First-principles data

r2SCAN+rVV10, harmonic gives Cs5At4Cl (P4/mmm) (element: Cl) a band-edge frequency ratio f_upper/f_lower of the first phononic bandgap calculated with r2SCAN (1 if no gap exists) of 1, a r2SCAN zero-point vibrational energy of 9.5 meV/atom, a S_vib(298 K, r2SCAN) of 616 J/(mol K), a centroid of the Cl-projected phonon DOS calculated with r2SCAN of 80 1/cm and a ⟨F⟩_Cl (r²SCAN) of 14 N/m.

a learned potential, harmonic, on a structure that the potential relaxed and DFT didn't predicts that hexagonal V3PTe3 (P63/m) (element: Te) has an ω_upper/ω_lower of the lowest phonon gap (MLIP, 1 if none) of 1.12, a ZPE (MLIP) of 35.9 meV/atom, a S_vib (298 K, MLIP) of 217.7 J/(mol K), a Te phonon band center (MLIP) of 125 1/cm and a 1D u_rms (Te, 298 K, ML potential) of 0.080 Å.

DFT (PBEsol) gives beta-Mg3As2 (P-3m1) an entropy S at T = 298.15 K of 158.05 J/(mol K).

a learned potential, harmonic, at constant volume, on a structure that the potential relaxed and DFT didn't gives rhombohedral Sr4GeW2O12 (R-3) a harmonic vibrational heat capacity at T = 298 K using a machine-learning force field (MLFF) of 369 J/(mol K).

PET-OMAD, quasi-harmonic to first order, at constant pressure (on a structure that the potential relaxed and DFT didn't) gives orthorhombic CsWSbO6 (Ima2) a molar heat capacity Cp at 300 K using a machine-learning force field of 173.7 J/(mol K).

PBEsol, harmonic predicts that hexagonal AlB2 (P6/mmm) has a ratio of upper to lower edge frequency of the lowest phonon band gap (PBEsol, 1 if no gap) of 1, a ZPE (PBEsol) of 93.4 meV/atom and a phonon entropy at 298 K calculated with the PBEsol functional of 36.3 J/(mol K). In experiments on it, the standard entropy is 34.73 J/(mol K) (298.15 K).

PET-OMAD-S (machine-learned potential) gives Ru4GeSi3 (R3) a lowest ω_opt(Γ) (< 0 if imaginary) of 132.8 1/cm, a directionally averaged linear coefficient of thermal expansion (CTE) at 300 K of 5.362 ×10⁻⁶ K⁻¹, an overall Grueneisen parameter (T = 300 K) of 1.090, an isobaric heat capacity at 300 K of 178.24 J/(mol K) and an entropy S at T = 298.15 K of 203.36 J/(mol K).

PET-OMat, anharmonic (SCPH), at 300 K, on a structure that the potential relaxed and DFT didn't predicts that monoclinic La2MgZrO6 (P21/c) (temperature: 300) has a volume at 300 K from SCPH with a machine-learned potential of 13.69 Å^3/atom and a SCPH vibrational entropy S_vib at 300 K (MLIP) of 225 J/(mol K).

r2SCAN, harmonic gives tetragonal Li9Zn2P2F7 (P4/nmm) a band-edge frequency ratio f_upper/f_lower of the first phononic bandgap calculated with r2SCAN (1 if no gap exists) of 1, a r2SCAN zero-point vibrational energy of 55.9 meV/atom and a S_vib(298 K, r2SCAN) of 406 J/(mol K).

PET-OMat, anharmonic (SCPH), at 300 K, on a structure that the potential relaxed and DFT didn't predicts that rhombohedral TlSbTe2 (R-3m) (temperature: 300) has a volume at 300 K from SCPH with a machine-learned potential of 35.84 Å^3/atom and a SCPH vibrational entropy S_vib at 300 K (MLIP) of 222.8 J/(mol K). As measured, it has a volume of 32.93 Å³/atom (diffraction).

PET-OMAD, harmonic (on a structure that the potential relaxed and DFT didn't) gives rhombohedral Cs2Rb2CdP2 (R-3m) (element: Rb) an ω_upper/ω_lower of the lowest phonon gap (MLIP, 1 if none) of 1.25, a ZPE (MLIP) of 17.6 meV/atom, a S_vib (298 K, MLIP) of 358.4 J/(mol K), a harmonic vibrational heat capacity at T = 298 K using a machine-learning force field (MLFF) of 169.4 J/(mol K), a Rb phonon band center (MLIP) of 60 1/cm and a 1D u_rms (Rb, 298 K, ML potential) of 0.198 Å.

a learned potential, harmonic, at constant volume, on a structure that the potential relaxed and DFT didn't gives TlCuBe2Te4 (Pc) a harmonic vibrational heat capacity at T = 298 K using a machine-learning force field (MLFF) of 180.0 J/(mol K).